When MoGeSi (space group P4/nmm) is calculated with r2SCAN meta-GGA, the colour CIELAB (L*) is 74, the colour CIELAB (a*) is 0.00, the colour CIELAB (b*) is -4 and the colour CIELAB (C*) is 4. We ran r2SCAN+rVV10 shifted to the HSE06 gap on NH3 (ammonia) (space group P2_13, no. 198) and found that its refractive index at long wavelengths is 1.50, its electronic permittivity is 2.25, its refractive index at 589 nm is 1.51, its Abbe number is 62, its onset of direct absorption at 1 per μm is 6.61 eV and its calculated onset above band gap is 0.36 eV. In the lab, NH3 (P213) shows a refractive index of 1.438 (film, at 670 nm, 95 K, two-angle laser interferometry).